Ti4NbNi4P4 (space group I4/m, #87) was studied in r²SCAN, where its energy of formation equals -1.07 eV per atom.
Within r2SCAN+rVV10, OsC6N4H8Cl4 (space group P-1, #2) is found to have a nearest neighbours (N–H) of 1.02 Å, a nearest neighbours (C–H) of 1.08 Å, a nearest neighbours (C–N) of 1.34 Å, a nearest neighbours (Os–N) of 2.04 Å and a nearest neighbours (Os–Cl) of 2.33 Å.
Experimentally, Li2BeF4 (R-3) has a formation enthalpy of -543.4 kcal/mol (298 K). dilithium tetrafluoroberyllate (space group Pnma, #62) was studied in r2SCAN+rVV10, where its energy of formation equals -3.36 eV per atom.
Within r2SCAN and HSE06, SrZnIrO5 (space group C2/c, #15) is found to have a highest polar longitudinal frequency of 809 cm-1.
Within r²SCAN, Ba2Pt2Au2BiAsP2 (space group P4mm) is found to have a volume of 22.3 Å³ per atom.
Ba6Bi2AsP (space group P2_1/c, #14) was studied in r2SCAN+rVV10, where its elastic constant (C11) equals 34.5 GPa, its elastic constant (C12) equals 24.0 GPa, its elastic constant (C13) equals 20.6 GPa, its elastic constant (C22) equals 52.1 GPa, its elastic constant (C23) equals 18.8 GPa and its elastic constant (C33) equals 40.6 GPa.
cubic V3Si(110)/cubic K2S(111) was studied in r2SCAN+rVV10, where its shortest distance across equals 2.43 Å and its interface dipole equals 2.98 eV.
Within r²SCAN, Zr5Rh2In4 (space group Pbam) (remark: metallic, and in good metals electrons carry most of the heat) is found to have a bulk over shear modulus of 1.99, a longitudinal sound speed of 4.90 km/s, a transverse sound speed of 2.69 km/s, a mean sound speed of 3.00 km/s, a Debye temperature of 326 K and a minimum lattice thermal conductivity of 0.76 W/(m K).
MnThTe3 (space group Cmcm) (at 300 K) was studied in r2SCAN+rVV10, where its frequency below which heat is carried (50%) equals 39 cm-1 and its frequency below which heat is carried (90%) equals 102 cm-1.
The Re_Ta defect in a-Ta28.57O71.43 (at.%) was studied in HSE06 (remark: this method failed its lab check; a learned potential made the glass), where its standard deviation over sites of the transition level above valence band (+2/+1) equals 0.18 eV, its standard deviation over sites of the transition level above valence band (+1/0) equals 0.24 eV, its standard deviation over sites of the transition level above valence band (0/-1) equals 0.24 eV, its standard deviation over sites of the transition level above valence band (-1/-2) equals 0.51 eV and its standard deviation over sites of the transition level above valence band (+2/0) equals 0.08 eV.
In experiments on Fe3Si (Fm-3m), the volume is 11.34 Å³/atom (diffraction) and the density is 7.191 g/cm³ (single crystal, 293 K). Within r²SCAN, D03 triiron silicide is found to have a zero point swelling of 0.80 % of volume, a volume at 300 K of 11.30 Å³/atom, a density at 300 K of 7.18 g/cm³, a static bulk modulus of 175 GPa, a bulk modulus at 0 K of 170 GPa and a bulk modulus at 300 K of 164 GPa.
Within r2SCAN+rVV10, cubic Al(110)/cubic SrMg(110) is found to have a work of separation of 1.45 J/m², a shortest distance across of 2.80 Å and a contact potential of 1.22 eV.
The V_O defect in a-In40O60 (at.%) (mean over sites, Fermi level at the valence band's top, against O2 molecules) was studied in r²SCAN (remark: the same calculation in HSE06 failed its lab check; a learned potential made the glass), where its formation energy (charge 0) equals 3.65 eV.
Within r²SCAN, Mg2Au9 (space group C2/m, #12) is found to have a states at the Fermi level of 0.25 per eV per atom.
Within r2SCAN+U, Ba3CrZr2O9 (space group C2/m, #12) is found to have a mean phonon frequency (Ba) of 109 cm-1, a mean phonon frequency (Cr) of 302 cm-1, a mean phonon frequency (Zr) of 229 cm-1 and a mean phonon frequency (O) of 377 cm-1.
Within r2SCAN+rVV10, Pnma Ca2Si(100) on P63/mmc MoSe2(0001) is found to have a work of separation of 0.673 J/m², a shortest distance across of 2.88 Å and an interface dipole of -1.81 eV.
Within r2SCAN+rVV10, AgInI4 (space group I-4, #82) is found to have a volume of 40.0 Å³ per atom.
HfV5Ga6 (space group Cmmm) was studied in r²SCAN, where its electrons per atom (filled shells, Hf 5d) equals 3.3, its band centre from the Fermi level (filled shells, Hf 5d) equals -2.63 eV, its electrons per atom (filled shells, V 3d) equals 3.9, its band centre from the Fermi level (filled shells, V 3d) equals -1.92 eV, its electrons per atom (filled shells, Ga 4s) equals 1.1 and its band centre from the Fermi level (filled shells, Ga 4s) equals -7.45 eV.
A random substitutional alloy of LaSb1−xPx (x = 0.756) (space group Fm-3m, #225) was studied in r2SCAN+rVV10, where its volume equals 29.4 Å³ per atom.
Within r2SCAN+rVV10, MgCdTeSe (space group Cc, #9) is found to have an elastic constant (C44) of 21.1 GPa, an elastic constant (C55) of 21.3 GPa, an elastic constant (C66) of 8.2 GPa, an elastic constant (C15) of -0.4 GPa, an elastic constant (C25) of -0.1 GPa and an elastic constant (C35) of -0.5 GPa.
Sr3Ti2ZrO9 (space group P-3m1, #164) (+2.4% biaxial strain in the (0001) plane, other dimensions held) was studied in GW (G₀W₀@HSE06), where its computed smallest direct gap equals 4.206 eV.
Zr5Si3/Si(100), with segregated Ge was studied in r²SCAN, where its interface energy equals 0.89 J/m².
Cu2NiSi (space group I-4m2, #119) was studied in r²SCAN, where its resistivity times mean free path along worst axis equals 7.37 ×10⁻¹⁶ Ω m².
Nb2PtSi2 (space group C2/m) was studied in r²SCAN, where its resistivity times mean free path along worst axis equals 64.7 ×10⁻¹⁶ Ω m².